Within DFT-r2SCAN, Ni2ScYB2C2 (P4mm, tetragonal) is found to have an interband ε2 (0.5 eV) of 15, an interband ε2 (0.75 eV) of 21, an interband ε2 (1 eV) of 20, an interband ε2 (1.25 eV) of 23, an interband ε2 (1.5 eV) of 22 and an interband ε2 (2 eV) of 21.
Within DFT-r2SCAN, the (01-12) surface of Ni3C (R-3c) (ending in half a plane of Ni over Ni and C) is found to have a surface energy of 2.0 J/m2.
Within DFT-r2SCAN, Ga4TiO8 (C2/m) is found to have a net moment of 0.0 μB/atom.
Within r2SCAN+rVV10, AlMnCu2Te4 (I-42m, tetragonal) (T = 300 K) is found to have a cubic forces at classical thermal displacements percent of harmonic of 23, a four phonon percent of heat carrying phonons scattering of 21 and a tunnelling percent of conductivity of 1.
The (10-10) surface of Sc3Ni7B2 (P63/mmc) (no spin) was studied in DFT-PBEsol, where its work function equals 4.0 eV.
Within DFT-r2SCAN, SrAgNbO4 (Imma) is found to have a density of 5.48 g/cm³, an energy above competing phases of 39 meV/atom and a cohesive energy of 5.72 eV/atom.
zinc blende cupric oxide (+1.2% strain applied along the [110] axis) was studied in DFT-PBEsol, where its volume equals 11 Å³/atom. When unstrained CuO (C2/c) is measured, the volume is 10.13 Å³/atom (diffraction).
Within DFT-r2SCAN, 3C-silicon carbide is found to have a shear modulus of 203 GPa and a Young's modulus of 469 GPa. Measurements on SiC (F-43m) find a shear modulus of 168.3 GPa (β, cubic) and a Young's modulus of 410 GPa (beta, ceramic, sintered).
NH4CuWSe4 (P1) was studied in r2SCAN+rVV10, where its nearest neighbours (N–H) equals 1.02 Å, its nearest neighbours (W–Se) equals 2.33 Å and its nearest neighbours (Cu–Se) equals 2.40 Å.
Within DFT-r2SCAN, SrPF (Cmcm, orthorhombic) is found to have a shear modulus of 34.5 GPa, a Young's modulus of 86.9 GPa, a Poisson ratio of 0.26, a density of 3.97 g/cm³, a hydrostatic bulk modulus of 60.1 GPa and a universal anisotropy index of 0.20.
Within r2SCAN+U, ferric arsenate (I-4, tetragonal) is found to have a Neel temperature of 17 K, a mean field temperature of 26 K, a Curie Weiss temperature of -55 K, a magnon bandwidth of 4.2 meV, a fastest magnon speed of 2.5 km/s and a slowest magnon speed of 0.91 km/s.
Within r2SCAN+D3(BJ), C2H6Zn (P2_1/c, monoclinic) (P = 6 GPa) is found to have a hole mass (harmonic mean over directions) of 1.447 m_e.
TiFe2Ba3O9 (P-3m1, trigonal) was studied in r2SCAN+U, where its resistivity times mean free path along worst axis equals 78.1 ×10⁻¹⁶ Ω m² and its spin polarisation of current equals 82 %.
Within optB86b-vdW, In2SSe2 (R-3m, rhombohedral) (remark: doubtful: the gap is so narrow that the bands may be crossed or inverted) is found to have a calculated band gap of 0.0 eV.
Within DFT-HSE06, a slab model of the (001) surface of Mo2V6Nb (ca. 9 Å thick, in the ordered crystal's own setting, outermost V sites occupied by Ti) is found to have a work function of 3.2 eV.
Within DFT-r2SCAN, the (010) surface of Ag2GeSeS2 (Cmc21) (ending in Ag2Se over Ge) is found to have an outer atoms move out from slab middle (Se) of 0.19 Å and an outer atoms move out from slab middle (Ag) of -0.87 Å.